Formula; Symmetry; Theory; Result; measured
SrRhH5; Pbcm, no. 57; r2SCAN; "gap slope with pressure -23.0 meV/GPa; theoretical gap slope with log volume 1.26 eV; theoretical least direct gap slope with log volume 1.09 eV; hydrostatic bulk modulus 55.0 GPa"; -
FeIn2Te4; I-4, no. 82; r²SCAN+rVV10; "gap slope with pressure -25.6 meV/GPa; theoretical gap slope with log volume 0.76 eV; theoretical least direct gap slope with log volume 0.52 eV; log moment slope with log volume 0.12; hydrostatic bulk modulus 29.6 GPa"; -
Sr2Zn2O2SeS; P3m1; r2SCAN; "gap slope with pressure 58.8 meV/GPa; theoretical gap slope with log volume -3.84 eV; theoretical least direct gap slope with log volume -3.84 eV; hydrostatic bulk modulus 65.3 GPa"; -
SrGeO3; P212121, no. 19; r2SCAN; "gap slope with pressure 37.1 meV/GPa; theoretical gap slope with log volume -2.17 eV; theoretical least direct gap slope with log volume -1.71 eV; hydrostatic bulk modulus 58.5 GPa"; SrGeO3 (Pm-3m): bulk modulus 194 GPa (powder X-ray diffraction in a diamond anvil cell)
LaScGeO5; C2/c, no. 15; r2SCAN; "gap slope with pressure 18.2 meV/GPa; theoretical gap slope with log volume -2.08 eV; theoretical least direct gap slope with log volume -2.08 eV; hydrostatic bulk modulus 114 GPa"; -
Rb4Hg3F10; I4/mmm, no. 139; r2SCAN; "gap slope with pressure -33.2 meV/GPa; theoretical gap slope with log volume 1.59 eV; theoretical least direct gap slope with log volume -1.78 eV; hydrostatic bulk modulus 47.8 GPa"; -
Mn2(PO4)F; C2/c, no. 15; r²SCAN+U; "gap slope with pressure 1.8 meV/GPa; theoretical gap slope with log volume -0.20 eV; theoretical least direct gap slope with log volume -1.26 eV; log moment slope with log volume 0.05; hydrostatic bulk modulus 111 GPa"; -
Ba2(C2O4)2·7H2O; C2/c, no. 15; r²SCAN+rVV10; "gap slope with pressure 3.2 meV/GPa; theoretical gap slope with log volume -0.12 eV; theoretical least direct gap slope with log volume -0.33 eV; hydrostatic bulk modulus 37.9 GPa"; -
Pb2Cu7(AsO4)6; P-1; r2SCAN; "gap slope with pressure 24.6 meV/GPa; theoretical gap slope with log volume -2.15 eV; log moment slope with log volume -0.01; hydrostatic bulk modulus 87.2 GPa"; -
AgCuPdF6; P42nm, no. 102; r2SCAN; "gap slope with pressure 5.6 meV/GPa; theoretical gap slope with log volume -0.56 eV; log moment slope with log volume 0.31; hydrostatic bulk modulus 100 GPa"; -
Ba3AgSbO6; R-3c, no. 167; r2SCAN; "gap slope with pressure 37.0 meV/GPa; theoretical gap slope with log volume -3.50 eV; theoretical least direct gap slope with log volume -3.52 eV; hydrostatic bulk modulus 94.8 GPa"; -
BaHfSe3; C2/c, no. 15; r²SCAN+rVV10; "gap slope with pressure -117 meV/GPa; theoretical gap slope with log volume 4.80 eV; theoretical least direct gap slope with log volume 4.80 eV; hydrostatic bulk modulus 41.1 GPa"; -